Computed values

At the r²SCAN level, the Zn$_3$SeTe$_2$(11$\bar{2}$0) surface (P3m1, #156) (film thickness 6.4 Å) shows a surface electron affinity χ of 3.53 eV. At the PBEsol level, an atomically thin sheet of Sn$_2$GeSe$_6$ shows an electron affinity χ of 5.45 eV. At the PBE level, the Mg$_2$SnSiN$_4$(100) surface (I$\bar{4}$, #82) (film thickness 4.7 Å) shows a surface electron affinity χ of 3.34 eV. According to LDA, the ZrSnS$_4$(110) surface (Imma, #74) (film thickness 5.1 Å) has a surface electron affinity χ of 5.28 eV. According to r²SCAN, an atomically thin sheet of TiSn$_2$S$_3$Se$_3$ (remark: doubtful) has an electron affinity χ of 6.01 eV. According to r²SCAN, the ordered Si$_{0.5}$Ge$_{0.5}$(100) surface (Iba2, #45) (H-passivated thin film, t = 6.8 Å) has a surface electron affinity χ of 3.58 eV. According to MS2, the (11-20) surface of LiGaSe2 (R3m) (6.1 Å film) has a surface electron affinity χ of 4.25 eV. According to PBE0@PBE, the (11-20) surface of CaCd2P2 (P-3m1) (6.5 Å film) has a surface electron affinity χ of 3.43 eV. According to PBEsol, the CaZnO$_2$(11$\bar{2}$0) surface (R$\bar{3}$m, #166) (film thickness 6.4 Å) has a surface electron affinity χ of 2.64 eV. At the PBEsol level, the In$_4$NP$_2$As(11$\bar{2}$0) surface (R3m, #160) (film thickness 4.0 Å) shows a surface electron affinity χ of 3.81 eV. At the r²SCAN level, the GaAlAsSb(11$\bar{2}$0) surface (P3m1, #156) (film thickness 8.4 Å) shows a surface electron affinity χ of 3.93 eV. At the PBEsol level, the MgPbO$_2$(100) surface (P4/nmm, #129) (film thickness 4.0 Å) shows a surface electron affinity χ of 2.94 eV. According to PBEsol, the ordered Ba$_{0.5}$Ca$_{0.5}$F$_2$(11$\bar{2}$0) surface (R$\bar{3}$m, #166) (film thickness 6.2 Å) has a surface electron affinity χ of 0.88 eV. According to PBE+D3(BJ), the phenacite-type Ge$_3$N$_4$(0001) surface (film thickness 7.8 Å) has a surface electron affinity χ of 5.21 eV. At the PBE+D3(BJ) level, an atomically thin sheet of PtAsBr (P3m1, #156) (1-layer-thick film) (remark: doubtful) shows a surface electron affinity χ of 4.24 eV. At the PBEsol level, an atomically thin sheet of InSe shows an electron affinity χ of 3.72 eV. According to PBE0@PBE, the beta-NbNO(001) surface (film thickness 5.1 Å) has a surface electron affinity χ of 4.15 eV. At the PBE level, the ZnO(10$\bar{1}$0) surface (film thickness 11.4 Å) shows a surface electron affinity χ of 4.90 eV. As measured, it has a surface electron affinity of 4.6 eV ((10-10) face). According to HSE06@PBE, an atomically thin sheet of GaS has an electron affinity χ of 3.50 eV. According to vdW-DF-C09, the Ga$_2$NP(11$\bar{2}$0) surface (P3m1, #156) (film thickness 7.0 Å) has a surface electron affinity χ of 4.12 eV. According to vdW-DF-cx, an atomically thin sheet of Sn$_3$S$_4$Se$_2$ (Cm, #8) (1-layer-thick film) (remark: doubtful) has a surface electron affinity χ of 5.31 eV. According to PBEsol, the ordered AlAs$_{0.5}$Sb$_{0.5}$(11$\bar{2}$0) surface (R3m, #160) (film thickness 12.6 Å) has a surface electron affinity χ of 4.35 eV. At the HSE06@PBE level, an atomically thin sheet of BiSbSTe$_2$ (2L, θ = 180°, Te atop Sb) (remark: doubtful) shows an electron affinity χ of 4.16 eV. According to LDA, the ordered Sn$_{0.25}$Si$_{0.75}$C(11$\bar{2}$0) surface (P3m1, #156) (film thickness 8.1 Å) has a surface electron affinity χ of 4.90 eV. According to HSE06, a (010) film of HfZrO4 (about 7 Å thick ({100} on the underlying tetragonal axes), with Se for the outermost O) (remark: doubtful: the step to a band edge, which was taken from another method's bands, may not hold here) has an electron affinity χ of 4.11 eV. At the vdW-DF2 level, the (100) surface of matlockite-type SrFCl (P4/nmm) (6.2 Å film) shows a surface electron affinity χ of 1.87 eV. At the r²SCAN level, the (11-20) surface of InGaZnO4 (R3m) (6.6 Å film) shows a surface electron affinity χ of 4.40 eV. At the PBE level, the (11-20) surface of ScCdInO4 (R3m) (6.8 Å film) shows a surface electron affinity χ of 3.61 eV. At the rev-vdW-DF2 level, an atomically thin sheet of ordered WS$_{1.5}$Se$_{0.5}$ (Pmn2$_1$, #31) (2L) (remark: doubtful) shows a surface electron affinity χ of 3.79 eV. At the PBEsol level, the ordered HgS$_{0.5}$Se$_{0.5}$(010) surface (Cm, #8) (film thickness 8.5 Å) shows a surface electron affinity χ of 4.65 eV. According to r²SCAN, the Ga$_2$AlPAs$_2$(010) surface (Cm, #8) (film thickness 4.0 Å) has a surface electron affinity χ of 3.62 eV. According to PBE+rVV10L, the In$_2$SbBi(11$\bar{2}$0) surface (R3m, #160) (film thickness 9.5 Å) has a surface electron affinity χ of 3.98 eV.